Computed values

compound; symmetry; system; method; remark; result; experiment
CuMn2Te4; Fd-3m; -; r2SCAN+rVV10; -; "shear modulus 18.8 GPa; Young's modulus 50.8 GPa; Poisson ratio 0.35; density 6.40 g/cm³; hydrostatic bulk modulus 57.9 GPa; universal anisotropy index 0.12"; -
NaCoGa6; P4/mmm; (001) slab, without spin polarization; DFT (r2SCAN); -; work function 3.46 eV; -
YbClF; P4/nmm; n-type carriers; HSE06 with spin–orbit coupling; -; "highest power factor over relaxation time (with a coefficient of at least 100 microvolt per K, 600 K) 11 ×10¹⁰ W/(m K² s); highest power factor over relaxation time (with a coefficient of at least 100 microvolt per K, 900 K) 24 ×10¹⁰ W/(m K² s)"; -
BaAg2GaS4; I-42m; -; hybrid DFT (HSE06); doubtful: it includes the strain energy of another functional's geometry; energy of formation -0.90 eV/atom; -
perovskite LaScO3; -; -; DFT (r2SCAN); -; "elastic constant (C11) 259 GPa; elastic constant (C12) 105 GPa; elastic constant (C13) 122 GPa; elastic constant (C22) 269 GPa; elastic constant (C23) 116 GPa; elastic constant (C33) 294 GPa"; -
W4FeB4; Amm2; -; Meep, on r2SCAN; -; "contrast of the mask's dense lines 95.4 %; mask's difference in best focus between two pitches 5.4 nm"; -
ordered Ga0.25Al0.75N; P-43m; Nd_Ga; r2SCAN with HSE06 band edges; -; "unpaired electrons outside 4f shells (charge +1) 1; unpaired electrons outside 4f shells (charge 0) 0.00"; -
YbCO3; Pmmn; -; DFT (r2SCAN); -; mean electron mass 2.90 m_e; -
Cd3Ga2; P-3m1; -; HISS+SOC; -; lowest optical phonon at the zone centre (negative if imaginary) 50.42 cm⁻¹; -
Sm3NiGaS7; P6_3; -; DFT (r2SCAN); -; "nearest neighbours (Ga–S) 2.24 Å; nearest neighbours (Ni–S) 2.44 Å; nearest neighbours (Sm–S) 2.80 Å"; -
CeRhIn5; P4/mmm; -; RPBE; -; spin moment of Ce 0.82 μB; ordered moment = 0.59 μB (tetragonal HoCoGa5-type, single crystal, for Ce, neutron diffraction refinement)
Co5CuGa6; P2/m; -; DFT (r2SCAN); -; "electrons per atom (filled shells, Ga 4p) 2.4; band centre from the Fermi level (filled shells, Ga 4p) -4.75 eV"; -
Be on 4H-SiC(0001); -; -; r2SCAN with HSE06 band edges; this method failed its lab check; "electron barrier 0.92 eV; hole barrier 2.21 eV"; -
α-quartz SiO2; P3_221; (Al_Si + Cu_i) complex; DFT (r2SCAN); the host may rearrange around Al_Si–Cu_i(-2); metastable transition level above valence band (-1/-2) 5.46 eV; -
Ag2Au2Bi; C2/m; -; DFT (r2SCAN); -; "elastic constant (C11) 110 GPa; elastic constant (C12) 92.4 GPa; elastic constant (C13) 89.3 GPa; elastic constant (C22) 109 GPa; elastic constant (C23) 88.4 GPa; elastic constant (C33) 109 GPa"; -
Ta6MoCr; I4/mmm; -; DFT (r2SCAN); -; "quadrupole coupling size (Cr) 3.95 MHz; highest NQR line (Cr) 1.98 MHz"; -
RbZn(HSeO3)2Cl; P2/c; F_O, 4g site at (0.03, 0.22, 0.93); r2SCAN with HSE06 band edges; -; "zero phonon line (hole capture at charge -1) 3.32 eV; relaxation energy (hole capture at charge -1) 1.32 eV; mean phonon energy (hole capture at charge -1) 81 meV; classical barrier to nonradiative capture (hole capture at charge -1) 0.76 eV; emission peak if radiative (hole capture at charge -1) 2.00 eV; emission width at 300 K (hole capture at charge -1) 0.80 eV"; -
Ac2CoSnO6; C2/m; -; r2SCAN+U; -; net moment 0.00 μB/atom; -
W5Si3/F-terminated diamond (001) metal-semiconductor junction; -; -; r2SCAN with HSE06 band edges; this method failed its lab check; "electron barrier 1.93 eV; hole barrier 3.37 eV"; -
La2AgSe; Cmcm; -; r2SCAN+rVV10; metallic, and in good metals electrons carry most of the heat; "bulk over shear modulus 2.72; longitudinal sound speed 3.73 km/s; transverse sound speed 1.85 km/s; mean sound speed 2.08 km/s; Debye temperature 202 K; minimum lattice thermal conductivity 0.44 W/(m K)"; -
Hf2ON2; C2/c; -; hybrid DFT (HSE06); -; "calculated least direct gap 3.52 eV; calculated band gap with spin-orbit coupling 3.37 eV; calculated least direct gap with spin-orbit coupling 3.51 eV"; -
VO2; C2/c; -; r2SCAN+U; -; energy of formation -2.40 eV/atom; VO2 (P21/c): formation enthalpy = -172 kcal/mol, or -2.486 eV/atom (298 K)
Ta3W2Mo3; Pmmm; -; DFT (r2SCAN); -; "elastic constant (C44) 84.5 GPa; elastic constant (C55) 90.4 GPa; elastic constant (C66) 135 GPa"; -
Ni3Sb4O6F6; I-43m; (110) surface, ending in half a plane of Ni2F2 over Sb, from the bulk band edges; hybrid DFT (HSE06); -; surface electron affinity 2.47 eV; -